r²SCAN+rVV10 gives Co substituting for Ti in TiS3 [P21/m] (25% Co) a calculated widest gap in the density of states around EF of 0.406 eV and a calculated energy gap between occupied and unoccupied states of 0.406 eV. Experimentally, undoped TiS3 (P21/m) has a band gap of 1.3 eV. DFT (r2SCAN) gives a neutral vacant Hg site (VHg) in tetragonal mercury chromite [No. 141] (28-atom cell) a calculated widest gap in the density of states around EF of 1.191 eV and a calculated energy gap between occupied and unoccupied states of 0.130 eV. SOGGA predicts that F substituting for O (site 3 of 3) in La2CrO6 [C2/c] (1 in 24) (remark: doubtful) has a calculated widest gap in the density of states around EF of 2.238 eV. Experimentally, undoped La2CrO6 (C2/c) has a band gap of 2.39 eV (powder, diffuse reflectance absorption edge). GW (G0W0@r²SCAN) predicts that a neutral Mn vacancy (site 2 of 2) in LiMnPO5 [P-1] (32-atom cell) (remark: doubtful) has a calculated widest gap in the density of states around EF of 1.364 eV and a calculated energy gap between occupied and unoccupied states of 1.364 eV. hybrid DFT (HSE06) gives W incorporated on the Zn sublattice (WZn) in monoclinic zinc molybdate (1 in 4) a calculated widest gap in the density of states around EF of 1.096 eV and a calculated energy gap between occupied and unoccupied states of 0.944 eV. Experimentally, undoped ZnMoO4 (wolframite, P2/c) has a band gap of 3.22 eV.